Compound  Symmetry  System  experiment  Theory  Calculated VBM–CBM gap [eV]
Zr3VCN3  P4/mmm, No. 123  on the lattice of Zr3HfCN3  -  HSE  0.0
Li2HgBr4 (lithium mercury bromide)  Ama2, No. 40  -  -  HISS  3.6
CaBi7V8O32 (calcium bismuth vanadium oxide)  P1, No. 1  -  -  HSE  1.0
CaVRu2  P4/mmm  -  -  r²SCAN  0.0
Ru2TeO6  P42/mnm, No. 136  -  -  HSE  1.4
Rb3Cu2Br5Cl2  I4/mmm, No. 139  -  -  HSE  0.0
ScPaV2O8 (scandium protactinium vanadium oxide)  I-4, No. 82  -  -  HSE  2.2
Ca2Ir4SnGe3 (calcium iridium tin germanide)  P-4m2, No. 115  -  -  HSE  0.0
La4Pt2I3 (lanthanum platinum iodide)  P-3m1, No. 164  -  -  HSE06+D3  0.0
Na3PS4  I-43m, No. 217  -  Na3PS4 (P-421c): band gap = 4.05 eV (powder, UV-vis diffuse reflectance)  HSE  3.4
Hf2TiPt4Sb4  I-42m  -  -  HSE  1.1
Ni2RuIr2  Immm  -  -  HSE  0.0